First-principles data

Calculations on monoclinic Ga3SiCN3 (space group Pm) with r2SCAN (remark: without LO-TO splitting) yield a top optical phonon of 796 cm⁻¹.

Calculations on tetragonal K2TlNpF8 (space group I-4m2) with r2SCAN yield a mean electron mass of 21.00 electron masses.

Calculations on cubic LaCo3Cr4O12 (space group Im-3) with r2SCAN+U yield an electrons per atom (filled shells, Cr 3d) of 4.1, a band centre from the valence band top (filled shells, Cr 3d) of -2.45 eV, an electrons per atom (filled shells, O 2p) of 5.0 and a band centre from the valence band top (filled shells, O 2p) of -3.73 eV.

Calculations on rhombohedral ordered MgIn0.5Ga1.5O4 (space group R-3m) with r2SCAN yield a lowest optical phonon at the zone centre (negative if imaginary) of 111.3 cm⁻¹, a mean lattice thermal conductivity at 300 K of 16.75 W/(m K), a lattice thermal conductivity across the c axis at 300 K of 15.18 W/(m K), a lattice thermal conductivity along the c axis at 300 K of 19.90 W/(m K) and a mean lattice thermal conductivity at 300 K with a single isotope of each element of 16.86 W/(m K).

With r2SCAN+rVV10, we obtain for monoclinic SnTe5 (space group C2/m) a mean interband ε2 from 800 to 2500 nm of 18.

With r2SCAN, we obtain for orthorhombic Ti3Ga (space group Pmmn) a resistivity times mean free path along worst axis of 30.0 ×10⁻¹⁶ Ω m².

Calculations on monoclinic PdTa2S4Se2 (space group C2/m) with r2SCAN+D3(BJ) yield a lattice constant a of 12.15 Å, a lattice constant b of 3.303 Å, a lattice constant c of 9.982 Å, a density of 6.882 g/cm³, a mean distance to the nearest neighbour of 2.424 Å and a β of the conventional cell of 114.7 °.

Calculations on monoclinic Li5SbO5 (space group C2/m) with r2SCAN yield an electron density of states mass of 0.56 m_e, an effective density of conduction states at 300 K of 1.1e+19 per cm³, a distance to the next conduction band of 2.07 eV, a hole mass of 1.9 m_e, a hole density of states mass of 3.8 m_e and an effective density of valence states at 300 K of 1.8e+20 per cm³.

Calculations on orthorhombic AgSn3Se4 (space group Cmmm) with r2SCAN+rVV10 yield a states at Fermi level with spin-orbit coupling of 0.41 per eV per atom.

With HSE06 + spin-orbit coupling, we obtain for hole-type charge carriers in monoclinic Rb2C6O4Br2·2H2O (space group P21/c) a highest power factor over relaxation time (300 K) of 15 ×10¹⁰ W/(m K² s), a highest power factor over relaxation time (600 K) of 15 ×10¹⁰ W/(m K² s) and a highest power factor over relaxation time (900 K) of 12 ×10¹⁰ W/(m K² s).

Calculations on orthorhombic Na2PtS2 (space group Immm) with WC yield a lowest optical phonon at the zone centre (negative if imaginary) of 91.43 cm⁻¹.

With LDA, we obtain for monoclinic Ga4SnSe7 (space group Pc) a volume of 25.1 Å³ per atom. When it is measured, the volume is 26.25 Å³/atom (293 K, diffraction).

With r2SCAN, we obtain for orthorhombic Mg8Rh2Ag (space group Cmmm) an energy of formation of -0.23 eV per atom.

With r2SCAN, we obtain for HfCu2Au2 (space group R-3m) a field gradient's asymmetry (Hf) of 0.00, a field gradient Vzz (Cu) of -0.47 ×10²¹ V/m² and a field gradient's asymmetry (Cu) of 0.00.

Calculations on electron transport in monoclinic Ag2HgGeS4 (space group Pc) with HSE06 + spin-orbit coupling yield a Seebeck coefficient at 900 K (doping 1e+18 per cm³) of -415 μV/K, a Seebeck coefficient at 900 K (doping 1e+19 per cm³) of -225 μV/K and a Seebeck coefficient at 900 K (doping 1e+20 per cm³) of -82 μV/K.

Calculations on the (0001) surface of SrZr4(PO4)6 (space group R-3) (ending in Zr over 3 O, from the bulk band edges) with HSE06 yield a surface ionization energy of 9.51 eV.

Calculations on cubic Ba12Ag6Sn (space group Im-3) with r2SCAN (remark: metallic, and in good metals electrons carry most of the heat) yield a bulk over shear modulus of 1.87, a longitudinal sound speed of 2.34 km/s, a transverse sound speed of 1.31 km/s, a mean sound speed of 1.46 km/s, a Debye temperature of 125 K and a minimum lattice thermal conductivity of 0.23 W/(m K).

With RS-DDH, we obtain for rhombohedral ordered Mg0.25Zn0.75S0.75Se0.25 (space group R3m) a calculated smallest direct gap of 3.115 eV.

Calculations on tetragonal ScMgZr2C (space group P4/mmm) with r2SCAN yield a permittivity at 633 nm (ε1) of 7.2 and a permittivity at 633 nm (ε2) of 15.

With r2SCAN, we obtain for orthorhombic Sr2ScAlO5 (space group Cmc21) (absolute temperature 600 K) a lattice thermal conductivity within one 100 nm grain (a) of 4.1 W/(m K), a lattice thermal conductivity within one 100 nm grain (b) of 1.5 W/(m K) and a lattice thermal conductivity within one 100 nm grain (c) of 1.5 W/(m K).

With r2SCAN+rVV10 with HSE06 band edges, we obtain for the CaCrO4(100) [I41/amd]/Ge(111) [Fd-3m] heterojunction a valence offset (film less substrate) of -3.39 eV and a conduction offset (film less substrate) of -0.506 eV.

Calculations on electrons in BaZn2Si2O7 (space group Cmcm) with HSE06 + spin-orbit coupling yield a highest power factor over relaxation time (300 K) of 2.7 ×10¹⁰ W/(m K² s), a highest power factor over relaxation time (600 K) of 7.5 ×10¹⁰ W/(m K² s) and a highest power factor over relaxation time (900 K) of 14 ×10¹⁰ W/(m K² s).

With r2SCAN+rVV10, we obtain for cubic perovskite cesium cadmium chloride a vibrational free energy (50 K) of 20 meV/atom, a vibrational free energy (100 K) of 12 meV/atom, a vibrational free energy (200 K) of -17 meV/atom, a vibrational free energy (298 K) of -58 meV/atom, a vibrational free energy (600 K) of -226 meV/atom and a vibrational free energy (1000 K) of -510 meV/atom.

With r2SCAN, we obtain for HoIrGe2 (space group Immm) (remark: without LO-TO splitting) a top optical phonon of 269 cm⁻¹.